First-principles data

Experiment gives KZnF3 (Pm-3m) a C44 of 38.1 GPa. When perovskite potassium trifluorozincate is calculated with vdW-DF-cx, the elastic modulus C$_{33}$ is 132 GPa, the elastic modulus C$_{44}$ is 34.2 GPa and the elastic modulus C$_{66}$ is 34.2 GPa.

We ran r2SCAN on CoGe2 (Cmce) and found that its Co 3d orbital occupancy per atom is 8.0, its barycentre of the filled part of the Co 3d band referenced to the Fermi energy is -1.80 eV, its Ge 4s orbital occupancy per atom is 1.4, its barycentre of the filled part of the Ge 4s band referenced to the Fermi energy is -8.81 eV, its Ge 4p orbital occupancy per atom is 2.7 and its barycentre of the filled part of the Ge 4p band referenced to the Fermi energy is -4.21 eV.

When CAsOF$_{7}$ (P2$_{1}$/c, #14) is calculated with rev-vdW-DF2, the ρ is 2.79 g/cc and the E$_{hull}$ (compound itself excluded from the hull) is 28 meV per atom.

When UFeSi (Pnma, #62) is calculated with SOGGA, the N(E) within ~0.4 eV of E$_{F}$ is 1.580 states/eV per atom.

We ran r²SCAN+rVV10 on InHfSbS$_{5}$ (C2/m, #12) and found that its net magnetization is 0.00 Bohr magnetons per atom.

We ran r2SCAN on Pt$_{7}$Ga (Fm$\bar{3}$m, #225) and found that its D(E$_{F}$) is 1.25 per eV per atom.

We ran r²SCAN with spin–orbit coupling on Cd4ZnS5 (R3m) and found that its SOC-induced valence-band spin splitting is 1 meV and its CB spin splitting is 0.00 meV.

When Ca4Al2N (I41/amd) is calculated with r2SCAN, the ε$_{2}$ at 0.5 eV excluding the intraband (Drude) term is 5.1, the ε$_{2}$ at 0.75 eV excluding the intraband (Drude) term is 9.9, the ε$_{2}$ at 1 eV excluding the intraband (Drude) term is 11, the ε$_{2}$ at 1.25 eV excluding the intraband (Drude) term is 16, the ε$_{2}$ at 1.5 eV excluding the intraband (Drude) term is 13 and the ε$_{2}$ at 2 eV excluding the intraband (Drude) term is 12.

When ScRhIn (P$\bar{6}$2m, #189) is calculated with r2SCAN, the ρλ figure of merit along the worst transport axis is 18.4 ×10⁻¹⁶ Ω m².

We ran r²SCAN+rVV10 on Ni$_{3}$CoSe$_{8}$ (C2/m, #12) and found that its Ni 3d orbital occupancy per atom is 8.6, its barycentre of the filled part of the Ni 3d band referenced to the Fermi energy is -2.82 eV, its Co 3d orbital occupancy per atom is 7.7, its barycentre of the filled part of the Co 3d band referenced to the Fermi energy is -1.91 eV, its Se 4p orbital occupancy per atom is 4.3 and its barycentre of the filled part of the Se 4p band referenced to the Fermi energy is -3.68 eV.

When LiSm$_{2}$OsO$_{6}$ (P2$_{1}$/c, #14) (T/K = 300) is calculated with r2SCAN, the phonon frequency below which 50% of the heat is carried is 50 1/cm and the phonon frequency below which 90% of the heat is carried is 128 1/cm.

When Sc$_{6}$WO$_{12}$ (R$\bar{3}$, #148) (cell parameters taken from Ti$_{6}$WO$_{12}$) is calculated with r2SCAN, the ⟨d$_{NN}$⟩ is 1.957 Å and the ⟨d⟩ from the Sc site to its 6 NNs is 2.067 Å.

When Si migration by the interstitial mechanism in AlN (wurtzite, charge 0) is calculated with CCSD(T) embedded in RPA+ (remark: this method missed its lab check), the migration energy barrier E$_{m}$ within the (0 0 1) plane is 0.66 eV.

When Ca$_{2}$IrCu (Amm2, #38) is calculated with r2SCAN, the Ir 5d orbital occupancy per atom is 8.8, the barycentre of the filled part of the Ir 5d band referenced to the Fermi energy is -1.72 eV, the Cu 3d orbital occupancy per atom is 9.8 and the barycentre of the filled part of the Cu 3d band referenced to the Fermi energy is -2.93 eV.

We ran r2SCAN on Sc$_{6}$Cu$_{2}$Al (Immm, #71) and found that its Weiss temperature θ$_{W}$ is 8.7 K.

We ran PBE0+SOC on SrCaNI (P$\bar{3}$m1, #164) (-1.5% (0001) biaxial strain) and found that its computed E$_{g}$ is 3.67 eV.

We ran r2SCAN on a random alloy of Cr0.75Zr0.25N (Fm-3m) and found that its V/N is 9.9 A^3/atom.

We ran r²SCAN+rVV10 on Na$_{3}$Al$_{3}$Sb$_{4}$ (I$\bar{4}$3d, #220) and found that its ρ is 4.21 g/cc, its E$_{hull}$ (compound itself excluded from the hull) is 140 meV per atom and its cohesion energy is 2.83 eV per atom.

When Ca2C4N4Se3S (P1) is calculated with MACE-MPA-0+D3(BJ) (machine-learned potential), the V/N is 18.9 A^3/atom.

We ran HSE06 on InGa6P5As2 (R3m) and found that its lowest zone-centre optic mode frequency (negative when imaginary) is 37.55 1/cm.

When MnPO$_{4}$ (manganic phosphate) (C2/c, #15) (T/K = 300) is calculated with r²SCAN+U, the median mean free path of heat-carrying phonons is 37 nm, the v$_{median}$ of heat-carrying phonons is 3.8 km s⁻¹ and the median phonon scattering time for heat-carrying modes is 8.9 ps.

When amorphous Si$_{0.677}$C$_{0.323}$:H (35 at.% H, ρ = 1.864 g/cm³) is calculated with r²SCAN+rVV10 (remark: a learned potential made the glass; the alloy has partly unmixed; this method failed its lab check; its conductivities tend to be low), the AF thermal conductivity at 600 K is 0.554 W/m·K.

When Zn incorporated on the Ga sublattice in RbGaO$_{2}$ (Pbca, #61) is calculated with r²SCAN, against HSE06's band edges, the deepest defect level measured from the nearest band edge is 1.82 eV, the acceptor level position above E$_{v}$ is 1.82 eV, the classical carrier capture barrier ΔE$_{b}$ is 1.78 eV and the photon energy at the acceptor emission maximum is 2.31 eV.

We ran a photovoltaic cell's simulation (drift-diffusion, with HSE06's gap and AMSET on r²SCAN's bands) on half-Heusler TiPtSn (F$\bar{4}$3m, #216) and found that its monochromatic cell efficiency η at 638 nm is 0.00 %.

When Sr2Mn2P2N (C2/m) is calculated with r2SCAN, the C$_{44}$ is 42.1 GPa, the C$_{55}$ is 47.5 GPa, the C$_{66}$ is 44.7 GPa, the C$_{15}$ is -3.3 GPa, the C$_{25}$ is 13.9 GPa and the C$_{35}$ is -8.3 GPa.

We ran r2SCAN on NaLiF$_{2}$ (R$\bar{3}$m, #166) and found that its in-plane electron effective mass m*$_{ab}$ is 0.68 m0 and its c-axis electron effective mass is 0.73 m0.

When CrNi$_{9}$Zn$_{2}$ (P4/mmm, #123) is calculated with r2SCAN, the Cr 3d projected DOS at the Fermi level (states/eV per Cr atom) is 0.97, the Ni 3d projected DOS at the Fermi level (states/eV per Ni atom) is 0.72 and the Zn 3d projected DOS at the Fermi level (states/eV per Zn atom) is 0.015.

We ran r2SCAN on Cr2MnGeN (Pmm2) and found that its main component V$_{zz}$ of the EFG tensor at Mn is -9.44 ×10²¹ V/m², its electric field gradient asymmetry η at the manganese nucleus is 0.16, its abs(C$_{Q}$) for Mn is 75.3 MHz, its highest pure quadrupole resonance frequency of manganese is 22.5 MHz, its main component V$_{zz}$ of the EFG tensor at Ge is -1.04 ×10²¹ V/m² and its electric field gradient asymmetry η at the germanium nucleus is 0.43.

When V3Mo2Al (P4/mmm) is calculated with r2SCAN, the lightness (L*) is 82, the CIELAB red-green coordinate a* is 1, the CIE 1976 b* coordinate is 4 and the chroma in the CIE L*a*b* colour space is 4.

When Tl$_{3}$InNp$_{2}$Se$_{6}$ (C2/m, #12) is calculated with r²SCAN+rVV10, the μ_0M_s is 0.27 T and the spin polarization at E$_{F}$ is 100 %.

We ran r²SCAN with spin–orbit coupling on Na2CuF6 (P21/c) and found that its magnetocrystalline anisotropy energy per unit volume is 0.036 MJ/m³ and its magnetic anisotropy energy (MAE) is 0.025 meV per magnetic atom.

When KTlAl2Cl8 (R-3) is calculated with r²SCAN+rVV10 shifted to the HSE06 gap, the ordinary-ray index of refraction at a wavelength of 589 nm is 1.71 and the index of refraction for c-polarized light (589 nm) is 1.72.